First-principles data

BaCuB₂O₅ (#5) by r2SCAN+U => heat of formation -2.49 eV atom⁻¹
Fe₃CoPt₆ (#11) by DFT (r2SCAN) => heat of formation -0.26 eV atom⁻¹
VW₃ (#225) by DFT (r2SCAN) => heat of formation -0.09 eV atom⁻¹
InGa3Sb2As2 (Pmm2) by hybrid DFT (HSE06) => heat of formation -0.30 eV atom⁻¹
PbSe (lead selenide) (#186) by r2SCAN+rVV10 => heat of formation -0.61 eV atom⁻¹; vs observed: PbSe (Fm-3m): formation enthalpy -24.6 kcal/mol (298 K)
C₃H₆N₈O (#14) by r2SCAN+rVV10 => heat of formation -0.12 eV atom⁻¹
La₅Tc₂O₁₂ (#12) by DFT (r2SCAN) => heat of formation -3.08 eV atom⁻¹
Cu4ZrS4 (I-42m) by DFT (r2SCAN) => heat of formation -0.64 eV atom⁻¹
CdZnSb₂ (#29) by r2SCAN+rVV10 => heat of formation -0.07 eV atom⁻¹
Fe₂NiCu (#99) by DFT (r2SCAN) => heat of formation 0.03 eV atom⁻¹
CsCl-type YIr by DFT (r2SCAN) => heat of formation -0.86 eV atom⁻¹; vs observed: formation enthalpy -0.683 eV/atom (powder, direct synthesis calorimetry at 1473 K)
SrPbSO₆ (#149) by optB86b-vdW => heat of formation -1.51 eV atom⁻¹